[BLYP] tetragonal hafnium monosulfide (HfS) [I41md] (remark: without LO-TO splitting): top optical phonon = 339 cm⁻¹
[MACE-MPA-0 (machine-learned potential)] tetragonal RhNiCu4 [P4/mmm] (remark: without LO-TO splitting): top optical phonon = 243 cm⁻¹
[PBEsol] Ga5AlAs4Bi2 [P3m1] (remark: without LO-TO splitting): top optical phonon = 324 cm⁻¹
[LDA] wurtzite gallium(III) arsenide [P63mc] (remark: without LO-TO splitting): top optical phonon = 270 cm⁻¹ [lab value: GaAs (P63mc): highest zone-centre phonon 267 cm⁻¹ (nanostructure, Raman scattering at room temperature)]